{"compound": "Bi4Cd3Cu4Sn", "space_group": "#215", "method": "PBEsol+D3(BJ)", "remark": "doubtful: it includes the strain energy of another functional's geometry", "heat of formation [eV/atom]": 0.1}
{"compound": "GeMnO", "space_group": "#31", "method": "r²SCAN", "remark": "metallic, and in good metals electrons carry most of the heat", "B/G": 1.82, "longitudinal wave speed cL [km/s]": 5.25, "sound velocity vT (shear mode) [km/s]": 2.96, "vm [km/s]": 3.29, "TD [K]": 410, "minimum lattice thermal conductivity [W/(m·K)]": 1.1}
{"compound": "V8W", "space_group": "#139", "method": "r²SCAN", "ρ_calc [g cm⁻³]": 7.98}
{"compound": "NiS2O7", "space_group": "P-1", "method": "PBEsol+DMFT", "computed Eg [eV]": 5.7}
{"compound": "Zn2Si2As3P", "space_group": "C2", "system": "Al on Si's site, in the growth that favours it most", "method": "r2SCAN with HSE06 band edges", "formation energy at the VBM for charge state 0 [eV]": 0.73, "formation energy at the VBM for charge state -1 [eV]": 0.76}
{"compound": "CaF8SrZn2", "space_group": "#82", "system": "(101)-oriented surface, top layer CaF, then F, from the bulk band edges", "method": "r²SCAN", "E_vac − E_VBM [eV]": 7.4}
{"compound": "Fe3Se4", "space_group": "C2/m", "method": "r²SCAN", "net spin moment [Bohr magnetons per atom]": 0.0, "measured": "saturation moment per atom = 0.1286 μB (powder, experimental value quoted from Lambert-Andron 1969)"}
{"compound": "AlGaSb2 (001) contacted by Tl", "method": "r²SCAN", "interface energy [J m⁻²]": 0.47}